How well do first-principles methods describe rock-salt CsF (Fm-3m)?

### Grüneisen parameter at 300 K
| source | value | notes |
|---|---|---|
| experiment | 1.49 | expansion |
| PBEsol | 1.79 | calculated |
| PBEsol, quasi-harmonic to first order | 1.84 | calculated |
| r2SCAN | 1.69 | calculated |
| LDA | 1.605 | calculated |
| PET-OMAD-S (machine-learned potential) | 1.816 | calculated |
| PBE | 1.925 | calculated |

### Density
| source | value | notes |
|---|---|---|
| experiment | 4.64 g/cm³ | single crystal |
| r2SCAN+rVV10 | 4.79 g/cm³ | calculated |
| r2SCAN | 4.64 g/cm³ | calculated |
| r2SCAN0 | 4.71 g/cm³ | calculated |
| PBE | 4.409 g/cm³ | calculated |
| B3LYP | 4.35 g/cm³ | calculated |
| HSE06 | 4.51 g/cm³ | calculated |
| r2SCANh | 4.67 g/cm³ | calculated |
| PBEsol | 4.773 g/cm³ | calculated |
| PBE0 | 4.52 g/cm³ | calculated |

### Thermal expansion at 300 K
| source | value | notes |
|---|---|---|
| experiment | 32 10⁻⁶/K | 298 K |
| experiment | 31.7 10⁻⁶/K | B1, 303 to 348 K |
| r2SCAN | 31.8 10⁻⁶/K | calculated |
| PBEsol, quasi-harmonic to first order | 37.9 10⁻⁶/K | calculated |
| LDA | 25.33 10⁻⁶/K | calculated |
| PBEsol | 35.09 10⁻⁶/K | calculated |
| PBE | 43.54 10⁻⁶/K | calculated |
| PET-OMAD-S (machine-learned potential) | 36.78 10⁻⁶/K | calculated |

### Poisson's ratio
| source | value | notes |
|---|---|---|
| experiment | 0.323 | NaCl structure, polycrystal, 298 K, Voigt-Reuss-Hill average of single-crystal constants, from single-crystal elastic constants |
| experiment | 0.318 | Voigt-Reuss-Hill average of Haussühl's measured elastic constants |
| PBE0 | 0.304 | calculated |
| HSEsol | 0.317 | calculated |
| PBEsol | 0.316 | calculated |
| AM05 | 0.307 | calculated |
| r2SCAN | 0.319 | calculated |
| PBE+SOC | 0.292 | calculated |
| LAK | 0.334 | calculated |
| optB88-vdW | 0.32 | calculated |
| HSE06 | 0.304 | calculated |
| PET-OMat-S+D3(BJ) (machine-learned potential) | 0.303 | calculated |
| optB86b-vdW | 0.32 | calculated |
| r2SCAN0 | 0.32 | calculated |
| PBE | 0.302 | calculated |
| LDA | 0.341 | calculated |

### Heat capacity at 300 K
| source | value | notes |
|---|---|---|
| experiment | 51.1 J/(mol K) | heat capacity, 298 K |
| experiment | 51.09 J/(mol K) | heat capacity, 298 K |
| PBEsol | 51.36 J/(K mol CsF) | calculated |
| LDA | 50.08 J/(K mol CsF) | calculated |
| PBEsol, quasi-harmonic to first order, at constant pressure, with the electrons' part, if any | 51.8 J/(K mol CsF) | calculated |
| PBE | 52.54 J/(K mol CsF) | calculated |
| PET-OMAD-S (machine-learned potential) | 51.56 J/(K mol CsF) | calculated |
| r2SCAN | 50.88 J/(K mol CsF) | calculated |

### C11
| source | value | notes |
|---|---|---|
| experiment | 50.8 GPa | 300 K |
| r2SCAN0 | 52.8 GPa | calculated |
| optB88-vdW | 55.4 GPa | calculated |
| PW91 | 45.26 GPa | calculated |
| HSEsol | 50.4 GPa | calculated |
| optB86b-vdW | 53.9 GPa | calculated |
| PET-OMat-S+D3(BJ) (machine-learned potential) | 46.15 GPa | calculated |
| r2SCAN | 51.1 GPa | calculated |
| PBEsol | 50.34 GPa | calculated |
| vdW-DF3-opt2 | 55 GPa | calculated |
| LDA | 67.15 GPa | calculated |
| PBE0 | 40.8 GPa | calculated |
| LAK | 61.3 GPa | calculated |
| PBE | 37.54 GPa | calculated |
| r2SCAN+D3 | 54.9 GPa | calculated |